Simulation summary

Experimentally, Ba2Cu2CoO2S2 (I4/mmm) at ambient pressure has an ordered moment of 4.45 μB (for Co, powder neutron diffraction). GGA-PBEsol predicts that tetragonal Ba2Cu2CoO2S2 (I4/mmm) (at 3 GPa) has a density of states within about 0.2 eV of the Fermi level of 0.338 states/eV per atom, a spin polarisation near the Fermi level of -56.59 % and a largest spin moment on one atom of 1.737 μB.
r2SCAN+rVV10 predicts that monoclinic Ge3Sb4 (P21/m) has a formation energy of 0.03 eV per atom.
r2SCAN+rVV10 predicts that a film of WO3(001) [P4/nmm] on CaHBr(001) [P4/nmm] has a shortest distance across of 2.56 Å.
r2SCAN+rVV10 predicts that Ba2CdAs2 (Cmc21) has a hole mass (along a) of 0.24 m_e, a hole mass (along b) of 0.75 m_e and a hole mass (along c) of 1.2 m_e.
r²SCAN predicts that SrMg3In (P21/m) has a width of hyperbolic range of 0.00 eV and a mean interband ε2 from 800 to 2500 nm of 36.
r²SCAN predicts that rhombohedral Li4CaBi2 (R-3m) has a hole mass (in the ab plane) of 0.26 m_e and a hole mass (along c) of 1.2 m_e.
r²SCAN predicts that tetragonal Sr2CaZn3Sn4 (P-4m2) has a unscreened plasma energy of free electrons of 3.57 eV, a least unscreened plasma energy over polarisations of 0.78 eV, a lowest plasmon of 11.83 eV, a plasmonic quality −ε1/ε2 at 633 nm of 0.01, a sunlight absorbed by an opaque piece of 44 % and a daylight through a 10 nm film of 23 %.
r2SCAN+rVV10 predicts that tetragonal InSn3Te4 (P4/mmm) has an absorption of a small sphere in water (400 to 700 nm) of 9.3 μm²/μm³ and an absorption of a small sphere in water (700 to 1350 nm) of 2.5 μm²/μm³.